Simulation summary

- Cs3OI in Pm-3m: DFT (r2SCAN) volume 40 A^3/atom
- KCuTe in P-6m2: hybrid DFT (HSE06) volume 30 A^3/atom; vs experiment: KCuTe (P63/mmc): volume 28.57 Å³/atom (diffraction)
- SrNiZn2Ga in Imm2: DFT (r2SCAN) volume 19 A^3/atom
- LiSrBi in Pnma: r²SCAN+rVV10 volume 29 A^3/atom
- SrYMnSe4 in P21/m: r²SCAN+rVV10 volume 25 A^3/atom
- La4GeBiS2 in P2/m: r²SCAN+rVV10 volume 29 A^3/atom
- Fe7Co10SnGe2 in I4/mmm: DFT (r2SCAN) volume 12 A^3/atom
- GaBr3 in P21/c: DFT (r2SCAN) volume 35 A^3/atom; vs experiment: volume 32.76 Å³/atom (diffraction)